Reported measurements

According to lab measurements, K2MnCl6 (K2PtCl6 type, Fm-3m, 36 atoms per cell, X-ray powder diffraction) has a unit cell volume of 897.1 Å³.
According to lab measurements, Co2FeSi (Fm-3m, Z = 4, 298 K) has a unit cell volume of 179.4 Å³.
According to lab measurements, Ca5(PO4)3F (fluorapatite, P63/m, Z = 2) has a unit cell volume of 525.4 Å³.
In the laboratory, PdSc (CsCl type, Pm-3m, Z = 1) shows a unit cell volume of 35.38 Å³.
According to lab measurements, CuSe (B18, P63/mmc, Z = 6) has a unit cell volume of 236.1 Å³.
According to lab measurements, WSi2 (C11, I4/mmm, 6 atoms per cell) has a unit cell volume of 81.12 Å³.
According to lab measurements, Tb2O3 (I213, 80 atoms per cell, diffraction) has a unit cell volume of 1232 Å³.
According to lab measurements, Yb2Te5O13 (P-1, Z = 2, diffraction) has a unit cell volume of 600 Å³.
In the laboratory, As2O3 (Fd-3m, Z = 16, 295 K, diffraction) shows a unit cell volume of 1358 Å³.
According to lab measurements, Mg7(SiO4)2(OH)6 (phase A, P63, 58 atoms per cell) has a unit cell volume of 514.4 Å³.
According to lab measurements, CaNi2Zn3 (P6/mmm, Z = 3, single crystal, 298 K, single-crystal X-ray diffraction) has a unit cell volume of 284.1 Å³.
In the laboratory, C6H8F3NO2V (P-1, 42 atoms per cell, 93 K, diffraction) shows a unit cell volume of 390.3 Å³.